First-principles data

## CaB6 (No. 221)
r2SCAN meta-GGA results
V/N: 10 Å^3/atom
expt.: volume 10.17 Å³/atom (diffraction)

## L21 CoFe2Si
r2SCAN meta-GGA results
formation energy from the elements: -0.1 eV per atom

## ThBa2F8 (No. 139)
the RPA on the volume (on PBEsol's orbitals) results
RPA atomic volume: 20.52 Å^3/atom

## CoKAsO4 (No. 148)
r2SCAN meta-GGA results
largest site-resolved magnetic moment: 2.57 μB
net magnetization: 0.00 T
expt.: saturation moment per atom 0.3143 μB (powder, in a saturating field, 2 K, SQUID magnetisation)

## MgB2O4 (No. 60)
HSE06, of the electrons alone, at long wavelengths results
birefringence Δn: 0.099
index of refraction: 1.601
expt.: MgB2O4 (phase not stated): refractive index 1.605 (at 589 nm, least principal value)

## A7 P (No. 166)
optB86b-vdW results
magnetic moment: 0.0 μB per atom

## FeRh2O5H (No. 44)
r2SCAN+rVV10 results
calculated direct band gap: 0.40 eV

## BiSbSTe2 (No. 160), 2D form, thickness 1 layer
PET-OMAD-S+D3(BJ) (machine-learned potential) results
cleavage energy: 0.7 J m-2

## KMgBi (P4/nmm)
r2SCAN+rVV10 results
me*: 0.11 mₑ

## MoSi2-type PdTi2 (No. 139)
isotropic Eliashberg theory in PBEsol results
isotropic Eliashberg Tc: 0.0 K

## wurtzite ZnS (P63mc), +2.4% uniaxial strain along [0001]
GGA-PBEsol results
unit-cell parameter a: 3.757 Å
c-axis length: 6.351 Å
theoretical density: 4.168 g cm⁻³
average nearest-neighbour interatomic distance: 2.323 Å
minimum first-shell distance around Zn: 2.323 Å
maximum first-shell bond length around zinc: 2.344 Å
expt.: unstrained ZnS (wurtzite 2H, P63mc): density 4.09 g/cm³ (X-ray density); unstrained ZnS (wurtzite, P63mc): a = 3.84, c = 6.28 Å

## LiB2H7 (I-4)
GGA-PBE results
magnetic moment: 0.0 μB per atom

## 1T-SnS2
r2SCAN meta-GGA results
theoretical density: 4.14 g cm⁻³
signed distance to the hull of all other phases (positive above): -82 meV atom⁻¹
cohesive energy: 3.55 eV per atom
expt.: density 4.5 g/cm³ (berndtite, synthetic), cohesive energy 3.49 eV per atom (heats of formation)

## BaSrMg4Sb4 (C2/m)
GGA-PBEsol results
remark: doubtful
me*: 0.31 mₑ

## Al(SO4)F (I212121)
r2SCAN meta-GGA results
theoretical density: 3.02 g cm⁻³
cohesive energy: 4.90 eV per atom

## Fe2TbH2 (No. 82)
GGA-PBE results
V/N: 11 Å^3/atom